DFT results

| Compound | Space group | Case | Method | Remark | Result | observed |
|---|---|---|---|---|---|---|
| TaVMn4 | F-43m | - | DFT-r2SCAN | - | tantalum 5d occupation number per atom 4.2; occupied Ta 5d band center relative to the Fermi level -2.31 eV; vanadium 3d occupation number per atom 3.8; occupied V 3d band center relative to the Fermi level -1.73 eV; manganese 3d occupation number per atom 5.8; occupied Mn 3d band center relative to the Fermi level -2.46 eV | - |
| NbPtAl2 | P4/mmm | - | SCAN | - | mean density of states in a window of roughly ±0.2 eV centred on EF 0.462 states/eV per atom; average electron speed at the Fermi level 4.705 10⁵ m/s | - |
| Ba2CuAu6Bi | C2/m, no. 12 | - | DFT-r2SCAN | - | intraband plasma frequency 3.18 eV; root-mean-square Fermi velocity 5.40 ×10⁵ m/s; product of resistivity and mean free path 28.7 ×10⁻¹⁶ Ω m²; lowest plasma frequency ωp 2.10 eV; largest intraband plasma frequency 3.87 eV; ρλ along the most favorable axis 20.8 ×10⁻¹⁶ Ω m² | - |
| RuMoS4Cl | P4/nmm, no. 129 | - | r2SCAN+rVV10 | - | mean atomic volume 23 A^3/atom | - |
| scheelite-type YVO4 | - | - | revTPSS | - | directional harmonic mean hole mass ⟨1/mh*⟩⁻¹ 2.248 m₀ | - |
| amorphous gallium-germanium-tellurium-selenium (28 at.% Ga, 6 at.% Ge, 21 at.% Te and 45 at.% Se) | - | - | r2SCAN with HSE06's shift | a learned potential made the glass | n(1550 nm) 3.104 | - |
| rhombohedral LaAlO3 | R-3c, no. 167 | Ca dopant on a La site adjacent to a Ca dopant on a La site | DFT-HSE06 | - | E_bind (positive if bound) for (Ca_La–Ca_La)′′ formed from Ca_La′ + Ca_La′ -0.16 eV | - |
| SnS | Cmcm, no. 63 | holes | r2SCAN+SOC | The undoped crystal's own electrons and holes change the coefficient by 10 μV/K or more up to 10¹⁹ per cm³ at 900 K, and the second set's often at heavier doping and lower temperature too. Those values hang on the gap, and on giving electrons and holes the same relaxation time. r2SCAN usually makes a gap too narrow. HSE06 gives these bands a gap of 1.31 eV | S (900 K, doping 1e+18 cm⁻³) 220 μV/K; S (900 K, doping 1e+19 cm⁻³) 501 μV/K; S (900 K, doping 1e+20 cm⁻³) 313 μV/K; S (900 K, doping 1e+21 cm⁻³) 125 μV/K | - |
| C4H4N2O2 | Pbca, no. 61 | - | r2SCAN+rVV10 | - | E_hull 373 meV atom⁻¹; cohesion energy 4.82 eV/atom; volumetric mass density 1.62 g/cm3 | - |
| Rb4Sm3PuS8 | R-3m, no. 166 | - | r2SCAN+rVV10 | - | conduction-band effective mass parallel to the ab plane 6.2 m₀ | - |
| Pt2AgAu | P2/m, no. 10 | +2% (001) biaxial strain, out-of-plane dimension fixed | EAM (force field) | without LO-TO splitting | highest Γ-point phonon frequency 173 cm⁻¹ | - |
| Hf4PtSi5 | C2/m | - | DFT-r2SCAN | - | volumetric mass density 10.72 g/cm3; E_compound − E_competing phases 46 meV atom⁻¹; N(EF) 0.28 per eV per atom | - |
| NaCl-type InSe | - | - | DFT-r2SCAN | - | formation energy -0.5 eV/atom | InSe (R3m): formation enthalpy -118 kJ/mol, or -0.6114 eV/atom (powder, 298 K, standard enthalpy from Barin's thermochemical tables) |
| Ga2AlN2As | Imm2, no. 44 | - | DFT-PBEsol | - | softest optical mode frequency at q = 0 (negative if unstable) 100.9 cm⁻¹ | - |
| MnAgAu | I4mm, no. 107 | - | DFT-r2SCAN | - | modulus of rigidity 28.2 GPa; elastic modulus (E) 78.1 GPa; Poisson ratio (ν) 0.38; volumetric mass density 11.9 g/cm3; bulk modulus (K) 113 GPa; elastic anisotropy index Aᵁ 18 | - |
| bcc Ta | Im-3m, no. 229 | migration of the Mg_Ta–v_Ta pair | DFT-r2SCAN | - | barrier to long-range migration in three dimensions 0.83 eV; maximum saddle-point energy of jumps in which the solute moves 0.56 eV; diffusional activation energy 3.66 eV; vacancy formation energy E_f 3.05 eV; binding energy between a solute atom and a vacancy (positive if favourable) 0.22 eV | - |
| Ta2Ru3In | P4/mmm, no. 123 | - | DFT-r2SCAN | - | mean atoms-in-molecules (AIM) charge on Ta 1.31 e; mean atoms-in-molecules (AIM) charge on Ru -1.03 e; mean atoms-in-molecules (AIM) charge on In 0.47 e | - |
| ThS3 | P2_1/m, no. 11 | - | r2SCAN+rVV10 | - | E_hull 42 meV atom⁻¹; cohesion energy 5.64 eV/atom; volumetric mass density 5.32 g/cm3; ΔHf (incl. SOC) -1.741 eV/atom | - |
| BaHfRuO6 | P312, no. 149 | - | DFT-r2SCAN | - | on-site magnetic moment m_Ru 1.06 μ_B | - |
| tetragonal ScVO4(100) grown on hexagonal MoTe2(0001) | - | - | r2SCAN+rVV10 with HSE06 band edges | - | ΔEv (ScVO4 relative to MoTe2) -3.44 eV; ΔEc (ScVO4 relative to MoTe2) -0.511 eV | - |
| Zn5Te4S | Imm2 | - | r2SCAN+SOC | - | intrinsic Seebeck coefficient along the a axis at 900 K -82 μV/K; thermopower S (undoped, b direction, 900 K) -786 μV/K; intrinsic c-axis thermopower at 900 K -464 μV/K | - |
| BaNiO2 | Cmcm, no. 63 | C dopant on an O site | r2SCAN with HSE06 band edges | further charges may be stable | E_ZPL (hole capture, initial charge -1) 1.59 eV; relaxation energy for hole capture in charge state -1 0.48 eV; avg. phonon energy (h⁺ capture at q = -1) 61 meV; lower bound on the Huang–Rhys factor S for hole capture in charge state -1 7.8; classical hole capture barrier from the configuration coordinate diagram (initial charge -1) 0.65 eV; emission peak energy for radiative hole capture in charge state -1 1.11 eV | - |
| C3H10N2O5 | Pna2_1, no. 33 | - | r2SCAN+rVV10 | - | E_hull 71 meV atom⁻¹; cohesion energy 4.29 eV/atom; volumetric mass density 1.63 g/cm3 | - |
| SrNiIrGe2 | I-4m2, no. 119 | - | DFT-r2SCAN | - | ⟨V_Bader⟩(Sr) 17.7 Å^3; ⟨V_Bader⟩(Ni) 14.2 Å^3; ⟨V_Bader⟩(Ir) 22.8 Å^3; ⟨V_Bader⟩(Ge) 19.1 Å^3 | - |